Crystal & Symmetry & Case & measured & Functional & Remark & Volume [Å³ per atom] \\
\hline
Y5Ga4 & C2/m & - & - & r2SCAN & - & 24.8 \\
MgAg$_{4}$Bi & F-43m & - & - & r2SCAN & - & 20.4 \\
Cs$_{2}$AgYbBr$_{6}$ & Fm-3m & - & - & r2SCAN+rVV10 & - & 33.9 \\
La2ScNiPt2C4 & Pm & - & - & r2SCAN & - & 16.4 \\
NbMnC$_{2}$ & R-3m & - & - & r2SCAN & - & 10.0 \\
Hf4C2Bi & R-3m & - & - & r2SCAN & - & 17.5 \\
PdCu$_{5}$ & P-62m & - & - & PET-MAD-S 1.6 (machine-learned potential) & - & 12.1 \\
Cu$_{4}$Zn$_{5}$ & I4/mmm & - & - & r2SCAN & - & 12.6 \\
K$_{2}$CaSnGeS$_{4}$ & Cm & - & - & SevenNet-0+D3(BJ) (machine-learned potential) & - & 25.5 \\
Ta$_{12}$VO$_{33}$ & C2 & - & - & r2SCAN & - & 13.7 \\
ScZr6Rh2 & C2/m & - & - & r2SCAN & - & 20.6 \\
CaAg0.25Pt0.75Sb & Pnma & random alloy & - & r2SCAN & - & 22.9 \\
CrGeSe$_{3}$ & R-3 & - & - & r2SCAN+rVV10 & - & 22.5 \\
Am$_{2}$Ti$_{2}$O$_{5}$S$_{2}$ & I4/mmm & - & - & r2SCAN & - & 15.3 \\
4H-niobium(IV) selenide & - & - & volume = 21.56 Å³/atom (diffraction) & r2SCAN+rVV10 & - & 22.1 \\
GaCl$_{2}$F & Cmc2$_{1}$ & - & - & r2SCAN+rVV10 & - & 26.6 \\
TiHfN2 & R-3m & - & - & HSE06 & - & 10.5 \\
Ba10LaBi9O30 & P-1 & - & - & r2SCAN & - & 16.7 \\
FeCoCuGe$_{2}$ & Pmma & - & - & r2SCAN & - & 13.2 \\
ZrNbMnFe & F-43m & - & - & SG4 & - & 14.6 \\
ThOTe (thorium oxide telluride) & P4/nmm & - & volume = 21.27 Å³/atom (100 K, diffraction) & r2SCAN & it relaxed far from the starting structure & 24.4 \\
Rb3AcSb2O6 & P-3m1 & - & - & r2SCAN & - & 22.2 \\
Rb$_{2}$LiTiCl$_{6}$ & C2/m & - & - & r2SCAN+U+rVV10 & - & 25.1 \\
InAl2NAs2 & P3m1 & -0.5% biaxial strain in the (0001) plane & - & r2SCAN & - & 20.0 \\
Rh$_{3}$Co$_{4}$Ti & Pmm2 & - & - & r2SCAN & doubtful & 12.6 \\
Eu5Rh2 & C2/c & - & - & r2SCAN & - & 29.5 \\
FePdF$_{4}$ & C2/m & - & - & r2SCAN+U & - & 14.6 \\
MgMn$_{2}$F$_{6}$ & R-3 & - & - & MACE-MPA-0 (machine-learned potential) & - & 16.8 \\
Hf$_{2}$ZrGaN & Cmcm & - & - & r2SCAN & - & 16.6 \\
K$_{3}$LuTa$_{2}$O$_{8}$ & P-3m1 & - & - & r2SCAN & - & 17.1 \\
CuAgCdSiSe$_{2}$Te$_{2}$ & C2 & - & - & PET-OMat-S (machine-learned potential) & - & 27.5 \\
Ba2RhAgIn6 & P-3m1 & - & - & r2SCAN & - & 27.4 \\